Calculated properties

With DFT-r2SCAN, we obtain for tetragonal Hf3Ge2 [P4/mbm, #127] a volume of 18.8 A^3/atom.
Calculations on orthorhombic Pt3Au6ZnHg2 [Cmm2, #35] (+1% (100) biaxial strain) with DFT-r2SCAN yield a volume of 17.3 A^3/atom.
Experimentally, TaNi3 (Pmmn) has a volume of 12.34 Å³/atom (diffraction). Calculations on cubic TaNi3 [Pm-3m, #221] with EAM (force field) yield a volume of 11.9 A^3/atom.
In experiments on PtAs2 (Pa-3), the volume is 17.70 Å³/atom (diffraction). Calculations on PtAs2 [Pa-3] with rev-vdW-DF2 yield a volume of 18.6 A^3/atom.
Calculations on PdSiTe [F-43m] with AM05 yield a volume of 20.7 A^3/atom.
With PBEsol+D3(BJ), we obtain for trigonal AgSnGaF6 [P3, #143] (+3% (0001) biaxial strain) (remark: doubtful: this method may have relaxed the cell to another structure than the given one) a volume of 12.8 A^3/atom.
Calculations on cubic Co5NiO8 [F-43m, #216] with DFT-PBEsol (remark: doubtful: the cell isn't fully relaxed) yield a volume of 9.0 A^3/atom.
With DFT-r2SCAN, we obtain for tetragonal CaPd2Zn9 [I4_1/amd, #141] a volume of 15.8 A^3/atom.
Calculations on monoclinic ZrPd6Au2 [C2/m, #12] with DFT-r2SCAN yield a volume of 16.0 A^3/atom.
With DFT-r2SCAN, we obtain for monoclinic CsRbHfF4Br2 [P2/m, #10] (2:2 superlattice) a volume of 26.7 A^3/atom.
With DFT-PBEsol, we obtain for BeZn3S4 [P-43m] (-0.8% uniaxial strain along [001]) a volume of 17.8 A^3/atom.
With MACE-MPA-0 (machine-learned potential), we obtain for tetragonal YMnCoGe2 [I-4m2, #119] a volume of 16.7 A^3/atom.
Calculations on monoclinic CuWO3F2 [P2_1/m, #11] (under 4 GPa) with PET-OMat-S (machine-learned potential) yield a volume of 12.8 A^3/atom.
Experimentally, Li2O (Fm-3m) has a volume of 8.22 Å³/atom (diffraction). Calculations on antifluorite Li2O with DFT-r2SCAN yield a volume of 8.0 A^3/atom.
Calculations on cubic AgTi7 [Fm-3m, #225] with GFN1-xTB (tight binding) yield a volume of 17.2 A^3/atom.
Calculations on Hf2Nb2Cu [I4/mmm] with OFR2 yield a volume of 17.9 A^3/atom.